Simulation summary

SCAN+rVV10 predicts that Zn2Cd2MgO5 [I-4m2] (-0.8% biaxial strain in the (001) plane) has an energy relative to the unstrained structure of 0.482 meV/atom and an average of the two in-plane principal stresses (tension taken as positive) of -0.633 GPa. r2SCAN+SOC gives CoZnO3 [P-1] a magneto-crystalline anisotropy energy density K_MCA of 0.52 MJ/m³ and a magnetocrystalline energy of 0.15 meV per magnetic atom. r2SCAN with HSE06 band edges predicts that Mg_Al in titanite-type TaAlCaO5 (in the growth that favours it most) has a ΔE_f(q = 0) with the Fermi energy at the VBM of 2.35 eV and a ΔE_f(q = -1) with the Fermi energy at the VBM of 3.57 eV. In experiments on NbCuO3 (C2/m), the band gap is 2.0 eV. HSE06 gives NbCuO3 [R-3] a calculated band gap of 2.29 eV. vdW-DF2 predicts that Mg5S3Se2 [Cm] has a ΔH_f of -1.64 eV per atom. r2SCAN+rVV10 gives Pa2K2Te5 [Cmce] a hole effective density of states (Nv) at room temperature of 1.2e+20 cm⁻³, a splitting between the top valence band and the next same-spin band of 0.01 eV and a ΔE to VB top of opposite spin of 0.50 eV. vdW-DF-C09 predicts that a sheet of CaC12 [P6/mmm] (1 layer) has a cleaving energy of 0.76 J/m². HSE06 predicts that Al2CoMnAg4S8 [C2] has a maximum site-projected spin moment of 4.249 μB. PET-OMat-S (machine-learned potential) gives NbTl2Br4I2 [I4/mmm] a lowest optical phonon frequency at Γ (imaginary shown as negative) of -36.38 cm^-1. GFN1-xTB (tight binding) predicts that fcc Ir [Fm-3m] (-0.75% uniaxial strain along [111]) has an energy relative to the unstrained structure of 0.635 meV/atom and a tension-positive uniaxial stress of -2.033 GPa. r2SCAN+rVV10 gives Ag3Na2KCl6 [C2/m] a hull distance of 30 meV/atom, a cohesive energy E_c of 3.12 eV per atom and a ρ_calc of 3.82 g/cm3. r2SCAN gives Ir2MgBa3O9 [P-3m1] (at 300 K) (remark: metallic, and in good metals electrons carry most of the heat; the lattice part leaves out scattering by electrons, so may be too high) a grain-interior phonon thermal conductivity parallel to a at 100 nm grain size of 4.4 W m-1 K-1, an intragrain lattice thermal conductivity along b for a grain size of 100 nm of 4.4 W m-1 K-1 and a lattice thermal conductivity along the c axis within a single 100 nm grain of 3.7 W m-1 K-1.